Simulation summary

formula, space group, case, functional, result, experiment
X2-yttrium oxyorthosilicate, C2/c, -, revPBE, heat of formation -3.21 eV/atom, formation enthalpy = -2868 kJ/mol (high-temperature drop solution calorimetry)
Mg₂Rh, Cmcm, -, r²SCAN, nearest-neighbour Mg–Rh distance 2.65 Å, -
stannite Cu₂HgGeS₄, -, "point defect O(S), substituted fraction x = 1/16", r²SCAN, length of lattice vector a 5.480 Å; length of lattice vector c 10.36 Å; average nearest-neighbor distance at the 4-coordinate dopant site 2.161 Å; ΔV/V (per-atom volumes) -2.386 %, -
LaAgCdF6, P42nm, -, r2SCAN shifted to the HSE06 gap, real part of the refractive index at 589 nm with the electric field perpendicular to c 1.53; refractive index at 589 nm for light polarized along c 1.55, -